Computed values

HSE predicts that P4N6O (space group Pnnm) has an E_f of -0.61 eV atom⁻¹.
r²SCAN predicts that ErCuSi (space group P63/mmc) has an E_f of -0.74 eV atom⁻¹.
SCAN gives pyrite-type SiAs2 (space group Pa-3) an E_f of 0.03 eV atom⁻¹. Experimentally, SiAs2 (Pbam) has a formation enthalpy of -11.1 kJ/mol (298 K, direct synthesis drop calorimetry).
PET-MAD-S 1.6 (machine-learned potential) predicts that HfZrTiS4Se2 (space group Cm) (remark: doubtful: it includes the strain energy of another functional's geometry) has an E_f of -1.63 eV atom⁻¹.
PET-MAD-S 1.6 (machine-learned potential) gives FrCs2K3Br6 (space group C2/m) an E_f of -2.07 eV atom⁻¹.
r²SCAN+rVV10 predicts that CdAlSiAs3 (space group Cm) has an E_f of -0.30 eV atom⁻¹.
PBEsol+D3 gives Cu2PbAs2 (space group I-42d) an E_f of 0.25 eV atom⁻¹.
r²SCAN predicts that BaTi10Tc8Ge2 (space group P4/mmm) has an E_f of -0.56 eV atom⁻¹.
HSE06+D3(BJ) gives Ni3GaTe2 (space group P63/mmc) (remark: doubtful: it includes the strain energy of another functional's geometry) an E_f of -0.36 eV atom⁻¹.
r²SCAN gives W3CrB4 (space group Imm2) an E_f of -0.38 eV atom⁻¹.
rVV10 predicts that Ni3Bi (space group I4/mmm) (remark: doubtful: it includes the strain energy of another functional's geometry) has an E_f of 0.25 eV atom⁻¹.
r²SCAN+U predicts that paramontroseite VO2 (space group Pnma) (no spin) has an E_f of -2.24 eV atom⁻¹. In experiments on VO2 (distorted TiO2 type, P21/c), the formation enthalpy is -718 kJ/mol.
optPBE-vdW predicts that Ga7P2Bi2Sb3 (space group R3m) has an E_f of -0.11 eV atom⁻¹.
RPBE predicts that alpha-GeS (remark: it relaxed far from the starting structure) has an E_f of -0.23 eV atom⁻¹. In the lab, it shows a formation enthalpy of -69 kJ/mol (298 K).
r²SCAN+U gives KHg2UCl6 (space group Fm-3m) an E_f of -1.52 eV atom⁻¹.
r²SCAN+rVV10 gives RbCuAuBr6 (space group P1) an E_f of -0.64 eV atom⁻¹.
r²SCAN+rVV10 predicts that Ge2SeS (space group Pmc21) has an E_f of -0.24 eV atom⁻¹.
r²SCAN+U gives Ti3O5F (space group P-1) an E_f of -3.32 eV atom⁻¹.
SOGGA gives Ca2MnN2 (space group C2/m) (remark: not the ground state) an E_f of -0.83 eV atom⁻¹.
r²SCAN gives La2Pt4AgGe3 (space group P-4m2) an E_f of -0.91 eV atom⁻¹.
r²SCAN predicts that La3GdO (space group P4/mmm) has an E_f of -1.18 eV atom⁻¹.
r²SCAN predicts that tetragonal EuTiO3 has an E_f of -3.47 eV atom⁻¹.
r²SCAN predicts that La2Pd2Cu (space group C2/m) has an E_f of -0.65 eV atom⁻¹.
PET-OMAD-S (machine-learned potential) predicts that Lu5BiS4 (space group Immm) has an E_f of -1.53 eV atom⁻¹.
r²SCAN gives Tl4ZrTe4 (space group C2/m) an E_f of -0.60 eV atom⁻¹.
r²SCAN gives Ag2AlO(BO3) (space group P21/c) an E_f of -1.85 eV atom⁻¹.
MS-PBEl gives HgMoO4 (space group P2/c) (remark: doubtful: it includes the strain energy of another functional's geometry) an E_f of -1.27 eV atom⁻¹.
r²SCAN gives Gd3Cu2Ge4 (space group C2/m) an E_f of -0.74 eV atom⁻¹.
r²SCAN gives Cu2AuAsSe4 (space group I-42m) an E_f of -0.11 eV atom⁻¹.
r²SCAN+SOC predicts that Sr4PbTe5 (space group I4/mmm) has an E_f of -1.70 eV atom⁻¹.
r²SCAN gives Hf6CoAl2 (space group P-62m) an E_f of -0.33 eV atom⁻¹.
r²SCAN+rVV10 gives Pb2Bi2S5 (space group P-3m1) an E_f of -0.53 eV atom⁻¹.